First-principles data

## Al5P4As (R3m)
GGA-PBEsol results
remark: doubtful
phonon thermal conductivity along the c-axis at 300 K: 25.21 W/m-K

## 2H-WS$_2$ (P6$_3$/mmc, no. 194)
rVV10 results
remark: doubtful: two programs disagree under rVV10
phonon thermal conductivity along the c-axis at 300 K: 3.340 W/m-K
measured: thermal conductivity = 1.7 W/(m K) (along c, 295 K)